DFT results

| Crystal | Symmetry | System | experiment | Functional | Result |
|---|---|---|---|---|---|
| HI2Y | P63/mmc | - | - | r2SCAN+D4 | volume 27.0 Å³ per atom |
| Fe3O4 | Imma | - | Fe3O4 (Fd-3m): volume = 10.56 Å³/atom (diffraction) | r2SCAN+rVV10 | volume 10.3 Å³ per atom |
| OsTcZr2 | Fm-3m | wavelength: 633, thickness: 10 | - | DFT-r2SCAN | chroma C* 5; share of sunlight that a flat surface absorbs 44 %; transmittance of daylight through a film 10 nm thick 16 %; width of the hyperbolic range of photon energy 0.00 eV; contrast of the reflectance between polarisations at 633 nm 0 points |
| BaO4Pt2 | I41/a | - | - | DFT-r2SCAN | magnetic moment 0.00 μB per atom |